We ran DFT (r2SCAN) on La2Ru (space group Pnma, orthorhombic) and found that its ΔEf is -0.32 eV per atom. We ran DFT (r2SCAN) on a (11-20)-oriented V2AlN surface (space group R-3m, rhombohedral) (d_slab = 4.3 Å) and found that its density of states N(E) averaged over approximately EF ± 0.2 eV is 0.764 states/eV per atom. When Na2Ti6O13 (space group C2/m) is calculated with LAK, the volume per atom is 12.4 A^3/atom. Experimentally, it has a volume of 12.20 Å³/atom (diffraction). We ran MACE-MPA-0 (machine-learned potential) on LaYBi2 (space group R-3m, rhombohedral) (ε_biax = -0.5% in the (10-10) plane) and found that its softest optical mode frequency at q = 0 (negative if unstable) is 80.35 cm-1. We ran hybrid DFT (HSE06) on Ca4AcO(BO3)3 (space group Cm, monoclinic) and found that its calculated smallest direct band-gap energy Eg,dir is 5.81 eV, its calculated Eg^SOC is 5.80 eV and its calculated min. direct gap (incl. SOC) is 5.80 eV. When Sr2AuGa3Ge4 (space group P-4m2) is calculated with DFT (r2SCAN), the mean Sr Bader volume is 19.4 Å^3, the mean Au Bader volume is 25.7 Å^3, the mean Ga Bader volume is 19.2 Å^3 and the mean Ge Bader volume is 23.5 Å^3. When SbBO3 (space group P21/c) (at 600 K) is calculated with r2SCAN+rVV10, the κL is 1.2 W m-1 K-1, the lattice thermal conductivity κl in the absence of isotopic disorder is 1.2 W m-1 K-1, the κL at 100 nm grain size is 1.1 W m-1 K-1, the thermal diffusivity of the lattice is 0.45 mm²/s, the volumetric heat capacity at constant volume is 2.72 MJ/(m³ K) and the mode-heat-capacity-weighted average anharmonic linewidth as a percentage of frequency is 7.9. We ran r2SCAN+rVV10 with HSE06 band edges on a GeO2(110) (P42/mnm)/BaZnO2(01-12) (P3121) heterostructure and found that its Ev(GeO2) - Ev(BaZnO2) is -0.962 eV and its Ec(GeO2) - Ec(BaZnO2) is -1.19 eV.